r2SCAN gives Mn3Co2RuAs3 [Amm2] a magnetisation of 1.19 T and a spin polarisation at Fermi level of 13 %.
r2SCAN predicts that trigonal AlPrSi2 [P-3m1] has a unscreened plasma energy of free electrons of 3.83 eV, a least unscreened plasma energy over polarisations of 1.87 eV, a lowest plasmon of 14.92 eV, a sunlight absorbed by an opaque piece of 46 %, a daylight through a 10 nm film of 23 % and a width of hyperbolic range of 0.46 eV.
HISS gives orthorhombic Be3HgS2Se2 [Pmm2] (under biaxial strain of +1.6% in the (001) plane) a calculated smallest direct gap of 2.866 eV.
HSE06 gives monoclinic HgMg2Te3 [Cc] a formation energy of -0.78 eV per atom.
SevenNet-l3i5 (machine-learned potential) gives tetragonal Ba2CdO6W [I4/m] (at 2 GPa) a volume of 15.1 Å³ per atom.
r2SCAN predicts that CaAuAl [P4/nmm] has a volume of 22.1 Å³ per atom.
PBEsol predicts that brownmillerite In2O5Sr2 [Ima2] (under biaxial strain of +1.2% in the (100) plane) has a lowest optical phonon at the zone centre (negative if imaginary) of 73.89 cm⁻¹.
HSE06 predicts that the (11-20) surface plane of hexagonal B4ScV [P6/mmm] (d_slab = 4.5 Å) (remark: doubtful: it includes the strain energy of another functional's geometry) has a surface energy of 3.56 J/m².
r2SCAN predicts that tetragonal AgLa2Ni4Si3 [P-4m2] has a nearest neighbours (Ni–Si) of 2.32 Å, a nearest neighbours (Ni–Ag) of 2.49 Å and a nearest neighbours (La–Ni) of 3.14 Å.
DD-PBE0+SOC predicts that tetragonal BeMgP4Si2 [I-4] has a calculated smallest direct gap of 1.915 eV.
r2SCAN gives the (11-20) surface of LaMg4Cu [P-62m] (ending in Mg over 2 La) a work function of 3.07 eV.
LDA predicts that TiCr2Mn [F-43m] has a density of states within about 0.2 eV of the Fermi level of 0.627 states/eV per atom and a mean Fermi velocity of 4.356 10⁵ m/s.
RPBE gives paratellurite (O2Te) a lattice constant a of 5.195 Å and a lattice constant c of 7.963 Å. In experiments on it, a = 4.809, c = 7.61 Å (powder X-ray diffraction).
r2SCAN gives trigonal Al2V6W [P-31m] a field gradient Vzz (V) of 2.66 ×10²¹ V/m², a field gradient's asymmetry (V) of 0.59, a quadrupole coupling size (V) of 3.35 MHz, a highest NQR line (V) of 0.692 MHz, a field gradient Vzz (W) of -1.41 ×10²¹ V/m² and a field gradient's asymmetry (W) of 0.00.
r2SCAN predicts that monoclinic Ga2La2Ru [C2/m] has a volume of 23.3 Å³ per atom.
r²SCAN+rVV10 predicts that monoclinic NiRhSe4 [P2/m] has a mean Bader basin volume (Ni) of 10.6 Å³, a mean Bader basin volume (Rh) of 15.2 Å³ and a mean Bader basin volume (Se) of 21.6 Å³.
r2SCAN predicts that tetragonal Ca5Zn3 [I4/mcm] has a bulk modulus of 29 GPa.
r²SCAN+rVV10 gives C16H12BrNO3 [P21] a mean Bader charge (C) of 0.23 e, a mean Bader charge (H) of 0.12 e, a mean Bader charge (O) of -1.19 e, a mean Bader charge (N) of -1.32 e and a mean Bader charge (Br) of -0.09 e.
r2SCAN predicts that orthorhombic Cu6Ga5La3 [Immm] has a colour CIELAB (L*) of 79, a colour CIELAB (a*) of 0.00, a colour CIELAB (b*) of 1 and a colour CIELAB (C*) of 1.
r2SCAN gives monoclinic AgCu3 [C2/m] a resistivity times mean free path along worst axis of 8.59 ×10⁻¹⁶ Ω m².
r2SCAN predicts that ZrSi2 deposited on GaN(000-1) has an interface energy of 0.06 J/m².
r2SCAN gives orthorhombic B2FeNb2 [Immm] a mean Bader charge (Nb) of 1.17 e, a mean Bader charge (Fe) of -0.14 e and a mean Bader charge (B) of -1.10 e.
r2SCAN predicts that monoclinic Nb2V9 [C2/m] (at 9 GPa) has a volume of 13.6 Å³ per atom.
r2SCAN gives Ti4NiGa3 [Pmm2] a mean Bader charge (Ti) of 1.16 e, a mean Bader charge (Ni) of -1.31 e and a mean Bader charge (Ga) of -1.12 e.
r²SCAN+U gives tetragonal Cs2O13V5 [I4mm] a bulk modulus of 19 GPa.
PBEsol gives the (100) surface plane of tetragonal CoMoNi2 [I4/mmm] (d_slab = 7.0 Å) a work function of 4.88 eV.
r2SCAN gives rhombohedral F12LiRh3Tl2 [R-3m] a nearest neighbours (Rh–F) of 1.96 Å, a nearest neighbours (Li–F) of 2.01 Å and a nearest neighbours (Tl–F) of 2.81 Å.
r2SCAN predicts that the (001) surface plane of monoclinic Ba2O21Ta6Te2 [C2/m] (half a layer of O termination above Ba, from the bulk band edges) has a surface electron affinity of 2.58 eV.
r²SCAN+rVV10 gives TlCuPu2Se4 [Cmcm] an energy above hull of 3 meV/atom, a cohesive energy of 4.43 eV/atom, a density of 8.41 g/cm³ and a formation energy with spin-orbit coupling of -1.279 eV/atom.
r2SCAN predicts that hexagonal NiPY [P63/mmc] has a rms displacement at 298 K (Y, c) of 0.073 Å, a rms displacement at 298 K (Y, perpendicular to c) of 0.073 Å, a rms displacement at 298 K (Ni, c) of 0.088 Å, a rms displacement at 298 K (Ni, perpendicular to c) of 0.068 Å, a rms displacement at 298 K (P, c) of 0.081 Å and a rms displacement at 298 K (P, perpendicular to c) of 0.066 Å.
r2SCAN gives orthorhombic CaF6Sr2 [Immm] a volume of 15.2 Å³ per atom.
r2SCAN predicts that hexagonal Ag2CaZn3 [P6/mmm] has a shear modulus of 32.4 GPa, a Young's modulus of 85.0 GPa, a Poisson ratio of 0.31, a density of 6.79 g/cm³, a hydrostatic bulk modulus of 75.0 GPa and a universal anisotropy index of 0.15.